At the r2SCAN+rVV10 level, AlH5 in P2/m shows a field gradient Vzz (Al) of -1.04 ×10²¹ V/m², a field gradient's asymmetry (Al) of 0.02, a quadrupole coupling size (Al) of 3.70 MHz and a highest NQR line (Al) of 1.11 MHz.

At the DFT (r2SCAN) level, LiY4ZnAl2 in R-3m shows a plasma frequency of 2.55 eV, a rms Fermi velocity of 2.87 ×10⁵ m/s, a resistivity times mean free path of 23.4 ×10⁻¹⁶ Ω m², a lowest plasma frequency of 2.50 eV, a highest plasma frequency of 2.65 eV and a resistivity times mean free path along best axis of 22.0 ×10⁻¹⁶ Ω m².

At the hybrid DFT (HSE06) level, BaSrAsI in R3m (-0.8% biaxial strain in the (11-20) plane) (remark: without LO-TO splitting) shows a highest zone-center phonon of 148 cm⁻¹.

According to r2SCAN with HSE06 band edges, a N-on-O substitution (N(O)) in calcium metavanadate in C2/m (most favourable growth environment for this defect, position 4i, (x, y, z) = (0.25, 0, 0.4)) (remark: further charges may be stable) has a formation energy with Fermi level at valence band top (charge +3) of 0.24 eV, a formation energy with Fermi level at valence band top (charge +2) of 1.39 eV, a formation energy with Fermi level at valence band top (charge +1) of 2.77 eV, a formation energy with Fermi level at valence band top (charge 0) of 4.03 eV and a formation energy with Fermi level at valence band top (charge -1) of 6.32 eV.

At the DFT (r2SCAN) level, CoRh2Ir9 in P4/mmm shows a resistivity times mean free path along worst axis of 9.54 ×10⁻¹⁶ Ω m².

According to r2SCAN+rVV10, indium selenochloride in P21/c has a layer thickness between outermost nuclei of 3.09 Å, a layer spacing in the crystal of 6.14 Å and a shortest contact between layers of 3.71 Å.

At the DFT (r2SCAN) level, Cu3VTe3Se in R3m shows a quadrupole coupling size (V) of 0.849 MHz, a highest NQR line (V) of 0.182 MHz, a field gradient Vzz (Te) of -4.11 ×10²¹ V/m², a field gradient's asymmetry (Te) of 0.29, a field gradient Vzz (Se) of -6.00 ×10²¹ V/m² and a field gradient's asymmetry (Se) of 0.00.

According to DFT (r2SCAN), La5RuPb3 in P63/mcm has a plasma frequency of 1.68 eV, a rms Fermi velocity of 1.99 ×10⁵ m/s, a resistivity times mean free path of 39.7 ×10⁻¹⁶ Ω m², a lowest plasma frequency of 1.28 eV, a highest plasma frequency of 2.29 eV and a resistivity times mean free path along best axis of 22.2 ×10⁻¹⁶ Ω m².

According to r2SCAN+rVV10, Sr2YAlTe5 in Cmc21 has an energy above hull of 9 meV/atom, a cohesive energy of 4.25 eV/atom, a density of 5.18 g/cm³ and a formation energy with spin-orbit coupling of -1.519 eV/atom.

At the r2SCAN+rVV10 with HSE06 band edges level, the Ni2Si (101)/tetragonal GeO2 (100) interface (remark: this method failed a lab check: a barrier's change between two metals on one substrate) shows an electron barrier of -0.06 eV and a hole barrier of 3.81 eV.

According to DFT (r2SCAN), Ti4PdPt in P4/mmm has a resistivity times mean free path along worst axis of 18.2 ×10⁻¹⁶ Ω m².

According to AM05, Ba2Cu3AgO4 in C2/m (-2% uniaxial strain parallel to [010]) has a theoretical band gap of 1.60 eV.

At the hybrid DFT (HSE06) level, SrCeVO4 in I4mm shows a sizes of the largest moments within atomic spheres (V) of 1.44 μB and a sizes of the largest moments within atomic spheres (Ce) of 0.93 μB.

At the r2SCAN+rVV10 level, Tl3Ba2PaS6 in C2/m shows a formation energy of -1.56 eV per atom.

At the hybrid DFT (HSE06) level, an Ir-site vacancy (V(Ir)) in IrP3O9 in P-1 (Wyckoff site 1a, x = 0, y = 0, z = 0) shows a transition level above valence band (-2/-3) of 1.77 eV and a transition level below conduction band (-2/-3) of 2.47 eV.

According to DFT (r2SCAN), Sr3GaN3 in P63/m has a volume of 19.2 Å³ per atom. Experiment gives it a volume of 19.25 Å³/atom (235 K, diffraction).